The measured first ionisation energy of platinum is 8.96 eV.

For praseodymium, the first ionisation energy is 5.47 eV.

The first ionisation energy of the silver atom is 7.58 eV.

The element bromine has a first ionisation energy of 11.81 eV.